Simulation summary

compound, symmetry, case, method, remark, result, observed
Ga5As3S3, Pmm2, -, r2SCAN + spin-orbit coupling, -, r2SCAN-calculated gap including spin-orbit effects 1.29 eV, -
BiO₃Rb₃, P2₁3, -, r²SCAN, signs depend on the cell's orientation, linear electro-optic coefficient r41 -0.08 pm/V, -
Ag₂Ba₃In, P4/mmm, -, r²SCAN, -, shortest Ba–Ag distance 3.54 Å; shortest Ba–In distance 3.64 Å, -
half-Heusler RhScTe, -, -, r²SCAN, -, volume 20.6 Å³/atom, -
BaScZn₁₀, Pmmm, -, r²SCAN, -, absolute value of eQV_zz/h at the scandium nucleus 7.00 MHz; highest NQR transition frequency for Sc 1.45 MHz, -
Ga₂O₅P, P1̄, -, r²SCAN, -, density-of-states mass of conduction electrons 2.2 m_0; N_C (300 K) 8.1e+19 cm⁻³; energy separation to the next conduction band 1.07 eV; m_h* 4.8 m_0; density of states effective mass of holes 8.7 m_0; valence band effective density of states N_v at 300 K 6.4e+20 cm⁻³, -
CoHfSi, Pnma, -, SOGGA11, -, N(E) within ~0.4 eV of E_F 0.716 states/eV per atom, -
NbO₆ScSr₂, C2/m, -, AM05, -, electron band mass 0.71 m_0, -
Rb₂HPO₄·2H₂O, P2₁/c, -, r²SCAN, -, P-site V_zz 4.03 ×10²¹ V/m²; phosphorus electric field gradient (EFG) asymmetry parameter 0.12, -
LaSe₂, Pma2, -, r2SCAN+rVV10, -, formation energy from the elements -2.04 eV/atom, -
AlAsBiO₆, P3̄1c, -, r2SCAN + spin-orbit coupling, "The undoped crystal's own electrons and holes change the coefficient by 10 μV/K or more up to 10²¹ per cm³ at 300 K, up to 10²¹ at 600 K and up to 10²¹ at 900 K, and the second set's often at heavier doping and lower temperature too. Those values hang on the overlap, and on giving electrons and holes the same relaxation time. r2SCAN can close a real gap. HSE06 gives these bands no gap", intrinsic carrier concentration at 300 K 5.1e+20 cm⁻³; intrinsic carrier concentration at 600 K 8e+20 cm⁻³; intrinsic carrier concentration at 900 K 1.1e+21 cm⁻³, -
Na₄Se₄Sn, P4̄2₁c, -, r2SCAN+rVV10, -, vibrational contribution to the free energy at 50 K 24 meV/atom; vibrational contribution to the free energy at 100 K 19 meV/atom; vibrational contribution to the free energy at 200 K -5 meV/atom; vibrational contribution to the free energy at 298 K -40 meV/atom; vibrational contribution to the free energy at 600 K -191 meV/atom; vibrational contribution to the free energy at 1000 K -451 meV/atom, -
La₆MoO₁₂, R3̄, molybdenum interstitial, HSE06, -, trap level E_t − E_v (+3/+2) 2.59 eV; trap depth E_c − E_t (+3/+2) 1.13 eV, -
AgBaF₅, C2/c, -, r²SCAN, -, silver 4d occupation number per atom 8.9; occupied Ag 4d band centre relative to the VBM -4.20 eV; barium 5p occupation number per atom 6.0; occupied Ba 5p band centre relative to the VBM -10.19 eV; fluorine 2p occupation number per atom 5.6; occupied F 2p band centre relative to the VBM -3.09 eV, -
Al₂C₃Ti₅ MAX phase, -, -, r²SCAN, -, root-mean-square displacement of titanium along the c axis at 298 K 0.053 Å; root-mean-square displacement of titanium perpendicular to the c axis at 298 K 0.053 Å; root-mean-square displacement of aluminum along the c axis at 298 K 0.064 Å; root-mean-square displacement of aluminum perpendicular to the c axis at 298 K 0.096 Å; root-mean-square displacement of carbon along the c axis at 298 K 0.065 Å; root-mean-square displacement of carbon perpendicular to the c axis at 298 K 0.058 Å, -
Cs₃HgSn₄, Pmmn, -, r²SCAN, -, tin 5p occupation number per atom 2.9; occupied Sn 5p band centre relative to E_F -2.52 eV, -
amorphous Si₁₈Se₈₂ (at.%), -, -, r2SCAN with HSE06's shift, a learned potential made the glass, index of refraction at 1550 nm 2.333, -
CaPdSe₃U, P2₁/m, -, r²SCAN, -, avg. Bader charge (Ca) 1.51 e; avg. Bader charge (Pd) -0.17 e; avg. Bader charge (U) 1.87 e; avg. Bader charge (Se) -1.07 e, -
CGaTi₂ MAX phase, -, +3% (112̄0) biaxial strain, vdW-DF3-opt2, -, N(E) within ~0.2 eV of E_F 0.361 states/eV per atom, -
HfLa₂O₆Sr, R3, -, r²SCAN, -, modulus of elasticity in shear 49.4 GPa; Young's modulus 129 GPa; Poisson ratio 0.31; mass density 6.69 g/cc; hydrostatic bulk modulus 102 GPa; universal anisotropy 0.53, -
Cl₈Li₂MnU, P2/m, -, HSE06, -, theoretical minimum direct energy gap 3.11 eV, -
(111) C₂CuF₆O₆S₂ surface, P1̄, CS termination above OF, r2SCAN+rVV10, -, μ_loc (topmost Cu atoms) 0.71 μ_B, -
Ge₃La₄, I4̄3d, hole carriers, r2SCAN + spin-orbit coupling, "The undoped crystal's own electrons and holes change the coefficient by 10 μV/K or more up to 10¹⁹ per cm³ at 300 K, up to 10²⁰ at 600 K and up to 10²⁰ at 900 K, and the second set's often at heavier doping and lower temperature too. Those values, of which some even have their sign reversed, hang on the overlap, and on giving electrons and holes the same relaxation time. r2SCAN can close a real gap. HSE06 gives these bands no gap", 600 K Seebeck coefficient when doped to 1e+18 carriers per cubic centimeter 39 uV/K; 600 K Seebeck coefficient when doped to 1e+19 carriers per cubic centimeter 50 uV/K; 600 K Seebeck coefficient when doped to 1e+20 carriers per cubic centimeter 93 uV/K; 600 K Seebeck coefficient when doped to 1e+21 carriers per cubic centimeter 61 uV/K, -
film of cubic BP(110) on trigonal SrMg₂N₂(0001), -, -, r2SCAN+rVV10 with HSE06 band edges, -, VBM of BP relative to SrMg₂N₂ -0.67 eV; CBM of BP relative to SrMg₂N₂ -1.67 eV, -
(101̄1) Ga₃Pd₂Y surface, P6/mmm, a half-occupied layer of Ga termination above Pd, r²SCAN, -, surface formation energy 1.46 J/m², -
I4/mmm Bi2O2Se(101) on P63/mmc CuScO2(10-10), -, -, r2SCAN+rVV10, -, ideal work of separation 0.46 J/m²; shortest nearest-neighbor distance across the interface 2.24 Å; interfacial dipole -0.40 eV, -
MgCd4Te5, R3m, "F on Te's site, site 3a at 0 0 0.35", HSE06, -, trap level E_t − E_v (+1/−1) 1.50 eV; trap depth E_c − E_t (+1/−1) 0.28 eV, -
InSb, -, -, BEEF-vdW, -, effective isotropic shear modulus μ 18.3 GPa; isotropic Young's modulus 46.4 GPa; Poisson coefficient ν in the isotropic approximation 0.269; elastic tensor component C11 49.8 GPa; elastic tensor component C12 25.4 GPa; elastic tensor component C13 25.4 GPa, "shear modulus = 22.1 GPa (isotropic average of measured elastic constants), Young's modulus = 61.9 GPa (zincblende, isotropic polycrystal average), Poisson's ratio = 0.298 (isotropic average of measured elastic constants), C11 = 66.99 GPa (zincblende, single crystal, 300 K), C12 = 36.7 GPa (ZnS type, single crystal, adiabatic)"
zircon-type CrO₄Y, -, -, HSE06, -, elastic tensor component C33 328 GPa; elastic tensor component C44 52.8 GPa; elastic tensor component C66 18.0 GPa, -
AuF₆Sr₂, Cmce, for T = 300 K, r²SCAN, -, lattice contribution to the thermal conductivity 3.1 W/m-K; κ_lat without phonon-isotope scattering 3.1 W/m-K; lattice thermal conductivity of a polycrystal with 100 nm grains 2.2 W/m-K; lattice thermal diffusivity α_L 1.3 mm²/s; volumetric heat capacity at constant volume 2.34 MJ/(m³ K); heat-capacity-weighted anharmonic linewidth (% of frequency) 3.7, -
3C-SiC covered by amorphous NdO₀.₉₁N₀.₃₉, -, -, r2SCAN with hybrid band edges, a learned potential made the glass; this method failed its lab check; 4f levels left out, CBM of NdO0.91N0.39 relative to 3C-SiC 0.916 eV; VBM of 3C-SiC relative to NdO0.91N0.39 -0.321 eV, -
ordered Al₀.₈Ga₀.₂N, Immm, "-3.6% biaxial strain in (001), no Poisson relaxation", PBEsol, -, "lowest zone-center optical phonon frequency (negative if imaginary) 185.6 1/cm; ε_∞ (isotropic average) 5.372; n_avg (long-wavelength limit, mean over directions) 2.318", -